r2SCAN meta-GGA predicts that magnesium dicarbide (P4₂/mnm) (+1% biaxial strain in the (001) plane) has a volume per atom of 13 A^3/atom.
r2SCAN meta-GGA gives lutetium orthoaluminate (Imma) a volume per atom of 10 A^3/atom.
r2SCAN+D3(BJ) predicts that C₁₆H₁₆N₂Se₄ (P1̄) has a volume per atom of 11 A^3/atom.
r2SCAN meta-GGA gives Sn₂V₄Nb₃ (P3̄m1) a volume per atom of 17 A^3/atom.
r2SCAN meta-GGA predicts that Zn₄Cu₄Zr₃ (C2/m) has a volume per atom of 16 A^3/atom.
r2SCAN+D3(BJ) gives silver selenogallate (Ibam) a volume per atom of 23 A^3/atom. In experiments on AgGaSe2 (I-42d), the volume is 24.26 Å³/atom (diffraction).
MACE-MPA-0 (machine-learned potential) predicts that Co₄TaTi₃Si₄ (Pmm2) has a volume per atom of 13 A^3/atom.
r2SCAN meta-GGA gives AuCuTlRbI₄ (C2) (-1% uniaxial strain along [100]) a volume per atom of 40 A^3/atom.